DFT results

crystal; space group; system; lab value; theory; remark; result
Ni5PtAl6; #65; -; -; r²SCAN; -; "electrons per atom (filled shells, Ni 3d) 9.0; band centre from the Fermi level (filled shells, Ni 3d) -2.33 eV; electrons per atom (filled shells, Pt 5d) 9.1; band centre from the Fermi level (filled shells, Pt 5d) -4.88 eV; electrons per atom (filled shells, Al 3p) 2.4; band centre from the Fermi level (filled shells, Al 3p) -4.70 eV"
Li3NbO4; I4/mmm; at 6 GPa; Li3NbO4 (C2/m) at ambient pressure: volume 9.48 Å³/atom (300 K, diffraction); r2SCAN+SOC; -; volume 8.5 Å³/atom
RuBr2F6; #2; -; -; r2SCAN+rVV10; -; net moment 0.00 μB/atom
SrGaBS4; P4/nbm; -; -; HSE; -; bulk modulus 40 GPa
CdSnSbP; #9; self-localized electron; -; r2SCAN+rVV10; no self-trapped carrier was found; trapping energy 0.00 eV
ScNi4Sb; #216; -; -; r²SCAN; -; "unscreened plasma energy of free electrons 1.62 eV; least unscreened plasma energy over polarisations 1.57 eV; sunlight absorbed by an opaque piece 39 %; daylight through a 10 nm film 12 %; mean interband ε2 from 800 to 2500 nm 41"
LaPmO2Cl2; #99; -; -; r²SCAN; -; volume 18.9 Å³/atom
La2IrPd (010) surface; #11; film 8.7 angstroms in thickness; -; N12; -; density of states within about 0.2 eV of the Fermi level 0.744 states/eV per atom
Rb2ZrTeS2; #63; -; -; r2SCAN+rVV10 shifted to the HSE06 gap; -; "computed onset above band gap 0.52 eV; onset of direct absorption at 10 per μm 2.71 eV; direct absorption at 589 nm 0.40 per μm; efficiency of an ideal solar cell 0.5 μm thick by direct absorption 13.4 %"
I4122 CdAs2(100) on Pmn21 Ag3PSe4(010); -; -; -; r2SCAN+rVV10 with HSE06 band edges; -; "valence offset (film less substrate) 1.03 eV; conduction offset (film less substrate) 0.61 eV"
NaCa2Si3O8(OH); P-1; -; -; r²SCAN; -; "electron density of states mass 0.48 m_e; effective density of conduction states at 300 K 8.4e+18 per cm³; distance to the next conduction band 1.42 eV; hole mass 29 m_e; hole density of states mass 20 m_e; effective density of valence states at 300 K 2.2e+21 per cm³"
Ca4Pt2In5; P2/m; -; -; r²SCAN; -; "permittivity at 633 nm (ε1) -9.2; permittivity at 633 nm (ε2) 12"
Zn2SSe; #31; -; -; PET-OMat-S (machine-learned potential); -; volume 21.8 Å³/atom
CaSb2Te4; #166; -; -; r2SCAN + SOC; The undoped crystal's own electrons and holes change the coefficient by 10 μV/K or more up to 10¹⁸ per cm³ at 600 K and up to 10¹⁹ at 900 K, and the second set's often at heavier doping and lower temperature too. Those values, of which some even have their sign reversed, hang on the gap, and on giving electrons and holes the same relaxation time. r2SCAN usually makes a gap too narrow. HSE06 gives these bands a gap of 0.53 eV; "undoped Seebeck coefficient with scattering by density of states (300 K) -265 μV/K; undoped Seebeck coefficient with scattering by density of states (600 K) -173 μV/K; undoped Seebeck coefficient with scattering by density of states (900 K) -117 μV/K"
Hf3ZrS8; #166; native Hf interstitial (Hf_i); -; HSE; further charges may be stable; "transition level above valence band (+1/0) 1.59 eV; transition level below conduction band (+1/0) 0.11 eV"
ferroelectric orthorhombic HfO2(110) on a Pd(111) substrate; -; -; -; r2SCAN+rVV10; this method missed its lab check; "static permittivity of the film's bulk crystal along the normal 20.6; electronic permittivity of the film's bulk crystal along the normal 4.78"
a-HfO2 with a Tl3Ir metal gate; -; -; -; r2SCAN with HSE06 band edges; "a learned potential made the glass; doubtful"; hole barrier 4.013 eV
NaPu5Br12; #12; -; -; HSE; -; computed gap of one spin 5.72 eV
SrAg6Al6; Immm; -; -; r²SCAN; -; bulk modulus 86 GPa
BaSrAg2Se2F2; #99; positive charge carriers (holes); -; r2SCAN + SOC; -; "Seebeck coefficient at 900 K (doping 1e+18 per cm³) 700 μV/K; Seebeck coefficient at 900 K (doping 1e+19 per cm³) 502 μV/K; Seebeck coefficient at 900 K (doping 1e+20 per cm³) 308 μV/K; Seebeck coefficient at 900 K (doping 1e+21 per cm³) 133 μV/K"
La8Ag2Al; #12; -; -; r²SCAN; metallic, and in good metals electrons carry most of the heat; "bulk over shear modulus 2.60; longitudinal sound speed 2.89 km/s; transverse sound speed 1.46 km/s; mean sound speed 1.64 km/s; Debye temperature 153 K; minimum lattice thermal conductivity 0.32 W/(m K)"
Y2CoInC; P4/mmm; -; -; r²SCAN; -; "colour CIELAB (L*) 76; colour CIELAB (a*) -1; colour CIELAB (b*) 1; colour CIELAB (C*) 2"
SiP; -; free-standing 2D crystal, double layer, interlayer rotation 180°, P at the Si top site; -; r²SCAN; -; electron affinity 4.53 eV
MgZrZnSn; #47; -; -; r²SCAN; -; energy of formation -0.34 eV/atom